First-principles data

NbPd₂Pt in I4/mmm, tetragonal; r²SCAN; elastic shear modulus 93 GPa; elastic modulus (E) 246 GPa
NbRu5Ga4 in P4/mmm, 99Ru Mössbauer spectrum; r²SCAN; average isomer shift relative to Ru metal -0.47 mm/s
La4AgAu3 in Pmm2; r²SCAN; DOS at E_F with SOC 0.65 per eV per atom
CuCdAlS₃ in Cm, monoclinic, ε_biax = +2% in the (001) plane; PBEsol; lowest zone-center optical phonon frequency (negative if imaginary) 60.88 cm^-1
C15 KBi₂; r²SCAN+rVV10; V/N 35.3 A^3/atom
(001)-oriented HfTi₄N₄ surface in I4/m, tetragonal, 6.3 Å slab; HSE06 (remark: doubtful: it includes the strain energy of another functional's geometry); surface energy per unit area 1.53 J/m^2
MgGa in I4₁/a, tetragonal; r²SCAN; CIELAB lightness L* 89; a* -1; color parameter b* -2; CIELAB chroma C* 2
ordered Cd₀.₆Mg₀.₄S₀.₂Te₀.₈ in R3m, rhombohedral; PBEsol; lowest zone-center optical phonon frequency (negative if imaginary) 21.52 cm^-1
V15Fe in Cmmm; PET-OMat-S (machine-learned potential); bulk elastic modulus 176 GPa; vs measured: V15Fe (alloy, Im-3m): bulk modulus = 172 GPa (ultrasonic pulse-echo)
CaBi7Ti6O24 in P1; HSE06; calculated VBM–CBM gap 0.85 eV
TlCrCl₃ in Pnma, orthorhombic; r²SCAN+U+rVV10; mean-field ordering temperature 74 K; Weiss constant θ 26 K; magnon bandwidth W 16 meV; spin-wave velocity v_sw (maximum) 2.8 km/s
(101̄0)-oriented BiB₂O₄F surface in P3₂, trigonal, terminated by O over BiF (out of BiF₂) and B, from the bulk band edges; r²SCAN; surface electron affinity χ 2.74 eV
Y₄P₂Te in R3̄m, rhombohedral; r²SCAN+rVV10; energy per unit area required to peel a layer from the bulk 118.8 meV Å⁻²; E_exf per atom 237 meV/atom; N(E_F) of the monolayer 0.55 per eV per atom; single-layer work function Φ 3.49 eV; monolayer total magnetic moment 2.3 μB per formula unit
YRh₅P₂ in Immm, orthorhombic; r²SCAN; V/N 15.2 A^3/atom
rutile NbO2 in P42/mnm; PBEsol+DMFT at 600 K, paramagnetic; mass enhancement m*/m from DFT+DMFT 1.20; Sommerfeld coefficient γ per formula unit from DMFT 4.3 mJ/(mol K²); maximum DMFT instantaneous local moment √⟨m_z²⟩ 1.44 μB; largest screened local moment along one axis from paramagnetic DMFT 0.14 μB; DMFT-calculated electronic gap of the paramagnet 0.0 eV; vs measured: NbO2 (I41/a): band gap = 0.88 eV
CsRh₂As₂ in I4/mmm, tetragonal; r²SCAN+rVV10, from the Fermi surface; mean plasma frequency 3.33 eV